Computed values

Within r²SCAN+rVV10, NbTlCs2Te4 (I-42d) is found to have a volume of 45.8 Å³ per atom.
Within r2SCAN meta-GGA, Ni2Y3 (C2/m) is found to have a volume of 22.7 Å³ per atom. As measured, Ni2Y3 (P41212) has a volume of 23.09 Å³/atom (diffraction).
Within r2SCAN meta-GGA, MoMgBa2N4 (I-4) is found to have a volume of 17.4 Å³ per atom.
Within r²SCAN+rVV10, Tl3TeO3F (R3) is found to have a volume of 20.6 Å³ per atom.
NbCsO3 (P-1) was studied in r2SCAN meta-GGA, where its volume equals 18.9 Å³ per atom. In the lab, NbCsO3 (P21/c) shows a volume of 18.67 Å³/atom (diffraction).
Bi2Co3P2 (C2/m) was studied in DFT (PBE), where its volume equals 17.7 Å³ per atom.
Within DFT-LDA, alpha-Li2O (-2% biaxial strain parallel to (001)) is found to have a volume of 7.3 Å³ per atom. Measurements on unstrained Li2O (Fm-3m) find a volume of 8.19 Å³/atom (diffraction).
Within r2SCAN meta-GGA, rock-salt ScN (Fm-3m) is found to have a volume of 11.4 Å³ per atom. Experimentally, it has a volume of 10.94 Å³/atom (diffraction).
Within DFT (PBEsol), Sb2SeS2 (P21/m) is found to have a volume of 25.2 Å³ per atom.
Al2InN3 (P-3m1) was studied in PET-MAD-S 1.6 (machine-learned potential), where its volume equals 9.7 Å³ per atom.
SnPt3 (I4/mmm) was studied in DFT (PBE), where its volume equals 16.8 Å³ per atom. Experiment gives SnPt3 (Pm-3m) a volume of 16.00 Å³/atom (diffraction).
Within r2SCAN meta-GGA, LaCuO2 (C2/m) is found to have a volume of 18.1 Å³ per atom. Experimentally, LaCuO2 (R-3m) has a volume of 18.10 Å³/atom (diffraction).